When ZrInGa2 [P4/mmm] is calculated with DFT (r2SCAN), the Zr 4d PDOS at E$_{F}$ (states/eV/Zr atom) is 0.58, the In 5s PDOS at E$_{F}$ (states/eV/In atom) is 0.048, the In 5p PDOS at E$_{F}$ (states/eV/In atom) is 0.21, the Ga 4s PDOS at E$_{F}$ (states/eV/Ga atom) is 0.13 and the Ga 4p PDOS at E$_{F}$ (states/eV/Ga atom) is 0.22.

We ran r2SCAN+rVV10 on nickel cobalt selenide (NiCoSe$_{4}$) [No. 10] and found that its area-normalized exfoliation energy is 35.6 meV/Å², its per-atom exfoliation energy is 128 meV/atom, its exfoliation energy of the unrelaxed monolayer is 46.2 meV/Å², its monolayer DOS at E$_{F}$ is 0.38 per eV per atom and its single-layer work function Φ is 5.62 eV.

When a random solid solution of Co$_{2}$FeAl$_{0.25}$Si$_{0.75}$ [No. 225] is calculated with DFT (r2SCAN), the E$_{form}$ is -0.4 eV per atom.

We ran DFT (PBEsol) on AlBGaSb$_{3}$ [No. 8] (P1-type order, 57% pairs of dissimilar atoms) and found that its E$_{form}$ is 0.2 eV per atom.

When titanium copper antimonide (TiCu$_{2}$Sb) [No. 123] is calculated with DFT (PBEsol), the density of states within about 0.4 eV of the Fermi energy is 0.479 states/eV per atom.

When CsPN2 [Fd-3m] is calculated with DFT (PBEsol), the volume is 14 A^3/atom.

We ran DFT (r2SCAN) on the Ir-Cu-Zn compound Ir$_{2}$Cu$_{3}$Zn$_{4}$ [No. 12] and found that its DOS at the Fermi level (SOC included) is 0.34 per eV per atom and its binding energy per atom relative to free atoms (SOC included) is 3.51 eV per atom.

We ran DFT (r2SCAN) on Ag$_{2}$S$_{2}$SnTe [No. 44] and found that its bulk modulus B is 48 GPa.

When Zr$_\text{Y}$ in amorphous yttrium-oxygen (40 at.% Y and 60 at.% O) is calculated with hybrid DFT (HSE06) (remark: this method missed its lab check; a learned potential made the glass), the spread (1σ) across sites of the vertical defect level above E$_{v}$ for charge 0 to +1 is 0.31 eV.

We ran DFT (r2SCAN) on yttrium gallium oxide (Y$_{4}$Ga$_{2}$O) [No. 11] and found that its volume is 24 A^3/atom.

When CaCu$_{2}$GeS$_{4}$ [No. 121] is calculated with DFT (r2SCAN) (remark: doubtful: two programs disagree under PBEsol), the extinction coefficient at 589 nm is 0.157.

We ran r2SCAN with spin–orbit coupling on holes in TiO2-II [Pbcn] and found that its Seebeck coefficient S at T = 300 K and doping concentration 1e+18 cm⁻³ is 646 μV K⁻¹, its Seebeck coefficient S at T = 300 K and doping concentration 1e+19 cm⁻³ is 449 μV K⁻¹, its Seebeck coefficient S at T = 300 K and doping concentration 1e+20 cm⁻³ is 260 μV K⁻¹ and its Seebeck coefficient S at T = 300 K and doping concentration 1e+21 cm⁻³ is 112 μV K⁻¹.

When Nb3Si2S6F6 [Cm] (scheme: MBD-FI, parts: layers) is calculated with HSE06+MBD-FI, the HSE06+MBD-FI exfoliation energy is 6.9 meV/Å².

When Ge [No. 136] is calculated with DFT (r2SCAN), the volume is 26 A^3/atom. In the lab, Ge (Fd-3m) shows a volume of 22.64 Å³/atom (298 K, diffraction).

We ran DFT (r2SCAN) on Sc6GaAs2 [P-62m] and found that its volume magnetization μ$_{0M}$ is 0.38 T and its spin polarisation at the Fermi level is -56 %.

We ran r2SCAN with spin–orbit coupling on thallium strontium aluminum fluoride (TlSr$_{2}$Al$_{2}$F$_{11}$) [No. 139] and found that its SOC-induced valence-band spin splitting is 0.00 meV, its spin-splitting coefficient α$_{VB}$ is 0.00 eV Å, its energy separation of the spin-split conduction bands is 0.00 meV and its conduction-band spin-splitting coefficient α is 0.00 eV Å.

We ran hybrid DFT (HSE06) on a nearest-neighbor V$_\text{N}$–Si$_\text{Ga}$ pair in gallium nitride (GaN) (remark: shallow levels aren't counted) and found that its lowest stable charge state q$_{min}$ is 0 e.

We ran r2SCAN+rVV10 on rubidium lithium thallium bromide (Rb$_{2}$LiTlBr$_{5}$) [No. 36] and found that its average Bader volume per Rb atom is 28.0 Å^3, its average Bader volume per Li atom is 4.1 Å^3, its average Bader volume per Tl atom is 25.2 Å^3 and its average Bader volume per Br atom is 41.7 Å^3.

We ran DFT (r2SCAN) on radium zinc nitride (Ra$_{2}$ZnN$_{2}$) [No. 139] and found that its electron mass m* in the basal (ab) plane is 0.84 mₑ and its electron effective mass along [001] is 0.32 mₑ.

When GdRh3B2 [P6/mmm] is calculated with DFT (r2SCAN), the main component V$_{zz}$ of the EFG tensor at Gd is 24.0 ×10²¹ V/m², the asymmetry parameter η of the Gd EFG tensor is 0.00, the Gd quadrupolar coupling constant C$_{Q}$ (absolute value) is 738 MHz, the position of the highest-frequency peak in the gadolinium NQR spectrum is 369 MHz, the main component V$_{zz}$ of the EFG tensor at Rh is 4.63 ×10²¹ V/m² and the asymmetry parameter η of the Rh EFG tensor is 0.71.

We ran DFT (LDA) on the Ta-Co-Pt-Al compound TaCoPt2Al4 [#123] (same cell size and shape as TaCoNi2Al4) and found that its density of states within about 0.2 eV of the Fermi energy is 0.488 states/eV per atom and its highest spin magnetic moment among all atomic sites is 0.000 Bohr magnetons.

When the (120) surface of Y-Hf-Au compound YHfAu$_{6}$ [No. 11] is calculated with DFT (r2SCAN), the surface energy per unit area is 1.1 J m-2.

We ran hybrid DFT (HSE06) on Li$_{2}$O$_{6}$PaSb [No. 148] and found that its theoretical smallest direct gap is 5.04 eV, its theoretical SOC-corrected band gap is 4.77 eV and its theoretical direct gap E$_{g}$,dir with spin-orbit coupling included is 4.91 eV.

We ran MACE-MPA-0 (machine-learned potential) on tantalum molybdenum silicide (TaMo$_{2}$Si$_{6}$) [No. 21] and found that its softest optical mode frequency at q = 0 (negative if unstable) is 146.6 cm⁻¹.

We ran r2SCAN shifted to the HSE06 gap on AsF$_{5}$Zn [No. 15] and found that its long-wavelength refractive index is 1.58, its electronic dielectric constant is 2.50, its index of refraction at 589 nm is 1.60, its optical anisotropy Δn in the long-wavelength limit is 0.108, its birefringence (λ = 589 nm) is 0.115 and its constringence is 51.

When hole-type charge carriers in lithium strontium nitride (Li$_{4}$SrN$_{2}$) [No. 141] is calculated with HSE06 with spin–orbit coupling, the Seebeck coefficient S at T = 900 K and doping concentration 1e+18 cm⁻³ is 820 μV K⁻¹, the Seebeck coefficient S at T = 900 K and doping concentration 1e+19 cm⁻³ is 622 μV K⁻¹, the Seebeck coefficient S at T = 900 K and doping concentration 1e+20 cm⁻³ is 424 μV K⁻¹ and the Seebeck coefficient S at T = 900 K and doping concentration 1e+21 cm⁻³ is 231 μV K⁻¹.

We ran DFT (r2SCAN) on calcium iridium silicide (Ca$_{3}$Ir$_{4}$Si$_{4}$) [No. 217] and found that its volume is 19 A^3/atom. Experimentally, it has a volume of 18.55 Å³/atom (diffraction).

We ran DFT (r2SCAN) on Cs$_{3}$Eu$_{4}$KMo$_{8}$O$_{32}$ [No. 22] and found that its volume is 16 A^3/atom.

When C$_{12}$H$_{10}$CdCl$_{2}$N$_{6}$S$_{2}$ [No. 13] is calculated with r2SCAN+rVV10, the volume is 12 A^3/atom.

When the Ca-Ag-Ga compound CaAg$_{2}$Ga$_{4}$ [No. 12] is calculated with DFT (r2SCAN), the average Bader charge of Ca is 1.37 e, the average Bader charge of Ag is -0.33 e and the average Bader charge of Ga is -0.18 e.

We ran r2SCAN+rVV10 on lithium lanthanum telluride (LiLaTe) [No. 187] and found that its La 5d PDOS at E$_{F}$ (states/eV/La atom) is 0.18, its La 4f PDOS at E$_{F}$ (states/eV/La atom) is 0.040, its Te 5s PDOS at E$_{F}$ (states/eV/Te atom) is 0.003 and its Te 5p PDOS at E$_{F}$ (states/eV/Te atom) is 0.008.

When the Ca-Zn-Ga-Al compound CaZnGa$_{2}$Al [No. 119] (biaxial ε$_{∥}$ = +3%, (001) plane) is calculated with hybrid DFT (HSE06), the theoretical bandgap energy is 0.0 eV.